DFT results

When chalcopyrite CuFeS₂ is calculated with r2SCAN meta-GGA, the μ_spin(Fe) is 3.36 μ_B. Experimentally, CuFeS2 (I-42d) has an ordered moment of 3.23 μB (chalcopyrite, tetragonal, for Fe, 300 K, powder neutron diffraction). When the (100) surface of Ga₄AlSb₅ (I4̄) (4.8 Å film) is calculated with HISS, the computed energy band gap is 0.4 eV. In experiments on Al0.2Ga0.8Sb (alloy, F-43m), the band gap is 0.94 eV (300 K, cast ingot, p-type 8.6e17 to 2.8e18 cm-3, optical). When W3Rh5 (Amm2) (at 1.5 GPa) is calculated with PET-OMat-S (machine-learned potential), the lowest Γ-point phonon frequency excluding acoustic modes (imaginary reported as negative) is 96.28 cm^-1. When C₉H₁₇B₁₀NO (P1̄) is calculated with r²SCAN+rVV10, the average volume per atom is 9 Å³ per atom. When Cu₂Ru₃O₈ (C2/m) is calculated with DFT (PBEsol), the density of states within about 0.4 eV of the Fermi energy is 0.634 states/eV per atom, the near-E_F spin polarization is -13.34 % and the largest local spin magnetic moment μ_spin is 0.746 μ_B. We ran r2SCAN meta-GGA on InGa₂P₃ (Cmc2₁) (+1.2% biaxial strain in the (100) plane) and found that its lowest Γ-point phonon frequency excluding acoustic modes (imaginary reported as negative) is 56.64 cm^-1, its one-third of the trace of the high-frequency dielectric tensor is 9.448 and its polarization-averaged long-wavelength refractive index is 3.074. When the (210) surface of YPtZn (Pnma) (outermost layer Pt, subsurface Y) is calculated with r2SCAN meta-GGA, the direction-averaged surface stress (tensile positive) is 1.0 N/m. When the neutral Va_S defect (site 6 of 6) in Zn₇S₆Se (R3m) (42-atom cell, from the pure elements) is calculated with HSE06 hybrid DFT (remark: doubtful: it includes the strain energy of another functional's geometry), the defect formation energy is 3.8 eV. We ran r2SCAN meta-GGA on MoNiP2 (Pnma) and found that its electric field gradient V_zz at Mo is 4.50 ×10²¹ V/m², its electric field gradient asymmetry η at the molybdenum nucleus is 0.73, its size of the Mo NMR quadrupolar coupling C_Q is 2.39 MHz, its highest Mo NQR frequency is 0.661 MHz, its electric field gradient V_zz at Ni is -3.14 ×10²¹ V/m² and its electric field gradient asymmetry η at the nickel nucleus is 0.57. We ran HSE06 hybrid DFT on FrRb(O₂)₂ (C2/m) and found that its computed energy band gap is 2.1 eV. When VIr₂Al₈ (Immm) is calculated with r2SCAN meta-GGA, the average volume per atom is 15 Å³ per atom. We ran r2SCAN meta-GGA on MgCdZn2O4 (I-42m) (at 300 K) and found that its lattice contribution to the thermal conductivity is 14 W m-1 K-1, its isotope-pure lattice thermal conductivity (LTC) is 15 W m-1 K-1, its κ_ph with boundary scattering for 100 nm grains is 7.1 W m-1 K-1, its lattice component of thermal diffusivity is 5.5 mm²/s, its constant-volume volumetric heat capacity ρc_v is 2.58 MJ/(m³ K) and its heat-capacity-weighted anharmonic phonon linewidth as a percentage of frequency is 1.1. When Ti₃Pt₂Ni (P2₁/m) is calculated with DFT (PBEsol), the density of states within about 0.4 eV of the Fermi energy is 0.945 states/eV per atom. We ran PET-OMat-S (machine-learned potential) on ScZrRuCo (F4̄3m) (remark: without LO-TO splitting) and found that its maximum zone-center phonon frequency (no LO-TO splitting) is 250 cm^-1. When Sc2S3 (P-1) is calculated with r²SCAN + spin-orbit coupling, the thermoelectric power of the undoped crystal at 900 K is 80 μV K⁻¹. We ran HSE06+BSE on KInF₂Cl₂ (P4/mmm) and found that its lowest direct exciton binding energy is 0.974 eV, its reflectivity at 589 nm is 7.347 % and its refractive index at 589 nm is 1.744. When the Co_Cu defect in Cu₂CdGeTeSe₃ (Cm) (in the growth that favours it most) is calculated with r²SCAN+rVV10 with HSE06 band edges (remark: further charges may be stable), the formation energy at the VBM for charge state +1 is 0.28 eV, the formation energy at the VBM for charge state 0 is 0.83 eV and the formation energy at the VBM for charge state -1 is 2.48 eV. When cubic V₃Sn(100)/cubic TaC(100) is calculated with r²SCAN+rVV10, the work of separation (WoS) is 3.00 J m⁻², the minimum interfacial distance is 1.95 angstrom and the work function of V₃Sn minus that of TaC is 0.165 eV. When IrAsO₄ (I4₁md) is calculated with HSE06 hybrid DFT, the computed energy band gap is 0.4 eV. We ran r2SCAN meta-GGA on TaNb₂Au₂ (I4/mmm) and found that its shortest Nb–Au bond length is 2.84 angstrom and its shortest Ta–Nb bond length is 2.85 angstrom. We ran r2SCAN meta-GGA on CuHf4N3 (R-3m) and found that its mass density is 12.91 g/cm3, its energy above the lowest-energy combination of other phases is 85 meV/atom, its cohesive energy is 6.88 eV per atom and its electronic DOS g(E_F) is 0.25 per eV per atom. When Ta-site vanadium in AgTaO₃ (R3̄c) is calculated with r²SCAN with HSE06 band edges (remark: further charges may be stable), the charge-state transition level (−1/0) referenced to the VBM is 1.94 eV, the charge-state transition level (−1/0) under the CBM is 1.43 eV, the charge-state transition level (−2/−1) referenced to the VBM is 2.23 eV, the charge-state transition level (−2/−1) under the CBM is 1.15 eV and the charge-state transition level (−3/−2) referenced to the VBM is 3.00 eV. We ran r2SCAN meta-GGA on Sc₂Rh₃Sn (P3̄m1) and found that its number of electrons in occupied 3d states per Sc atom is 1.8, its occupied Sc 3d band center relative to the Fermi level is -2.90 eV, its number of electrons in occupied 4d states per Rh atom is 8.5, its occupied Rh 4d band center relative to the Fermi level is -2.98 eV, its number of electrons in occupied 5s states per Sn atom is 1.3 and its occupied Sn 5s band center relative to the Fermi level is -8.79 eV. When Sc₂MgIr₄Ga (P4/mmm) is calculated with PBEsol + spin-orbit coupling, the λ_ep is 0.15, the share of the total EPC constant due to the three lowest-frequency phonon branches is 26 %, the T_c is 0.00 K, the anisotropic T_c is 0.00 K, the phonon-enhanced Sommerfeld coefficient is 6.8 mJ/(K² mol of formula units) and the density of states at the Fermi level for both spins is 0.31 per eV per atom. We ran r²SCAN+U on FeV3Sb2(PO4)6 (P1) and found that its computed E_g^dir is 1.15 eV and its computed band gap including spin-orbit coupling is 1.14 eV. When Ca₂PdO₄ (Pbam) (at 300 K) is calculated with r2SCAN meta-GGA, the lattice thermal conductivity along the a axis is 8.0 W m-1 K-1, the κ_ph ∥ b is 12 W m-1 K-1 and the lattice thermal conductivity along the c axis is 27 W m-1 K-1. When Cs2Tl2Sb (C2/c) is calculated with HSE06 hybrid DFT, the computed E_g^dir is 0.52 eV. We ran r²SCAN with HSE06 band edges on the Oᵢ defect in β-Ga₂O₃ (C2/m) (in the growth that favours it most) and found that its formation energy at the VBM for charge state +1 is 2.15 eV, its formation energy at the VBM for charge state 0 is 3.51 eV, its formation energy at the VBM for charge state -1 is 6.63 eV and its formation energy at the VBM for charge state -2 is 9.79 eV. When K₂B₂S₇ (C2/c) is calculated with r2SCAN meta-GGA, the highest phonon frequency ω_max is 749 cm^-1, the mean vibrational frequency is 302 cm^-1, the θ_D (from mean phonon frequency) is 579 K, the largest phonon band gap is 149 cm^-1, the zero-point energy correction is 56.1 meV/atom and the mass-specific isochoric heat capacity at 298 K is 0.683 J/(g K). When Ag₆Se₂F (C2/m) is calculated with r2SCAN meta-GGA, the Im ε_inter at ħω = 0.5 eV is 0.76, the Im ε_inter at ħω = 0.75 eV is 2.8, the Im ε_inter at ħω = 1 eV is 5.4, the Im ε_inter at ħω = 1.25 eV is 8.9, the Im ε_inter at ħω = 1.5 eV is 9.6 and the Im ε_inter at ħω = 2 eV is 10. When CaMg2MnSe4 (I4/mmm) is calculated with r2SCAN meta-GGA, the per-axis rms displacement of Ca atoms from equilibrium at 0 K is 0.050 angstrom, the per-axis rms displacement of Mg atoms from equilibrium at 0 K is 0.067 angstrom, the per-axis rms displacement of Mn atoms from equilibrium at 0 K is 0.055 angstrom and the per-axis rms displacement of Se atoms from equilibrium at 0 K is 0.044 angstrom. We ran r2SCAN meta-GGA on MgCu₅Cd₄ (P4/m) and found that its computed energy band gap is 0.0 eV.